Calculations on LaZrPd2Sb2 (P-3m1) with MACE-MPA-0 (machine-learned potential) yield a frequency of the lowest Γ-point optical mode (negative values denote imaginary frequencies) of 52.18 cm⁻¹.
With r2SCAN, we obtain for cubic Ga<sub>3</sub>Hf (Pm-3m) a formation energy per atom of -0.37 eV/atom. Experimentally, Ga3Hf (I4/mmm) has a formation enthalpy of -169.6 kJ/mol (298 K, direct synthesis calorimetry).
With HSE06+BSE, we obtain for SeO2 (Pmc21) a lowest direct exciton binding energy of 1.253 eV, an optical gap (lowest bright exciton) of 4.266 eV and a RI at 589 nm (incl. excitons) of 2.120. Experimentally, SeO2 (P42/mbc) has a refractive index of 1.76 (at 589 nm).
Calculations on MgCrF4 (C2/c) (at 300 K) with r2SCAN+U yield a median free path ℓ of the phonons that carry heat of 12 nm, a median group velocity of heat-carrying phonons of 2.6 km s⁻¹ and a median phonon lifetime (heat-carrying modes) of 4.5 ps.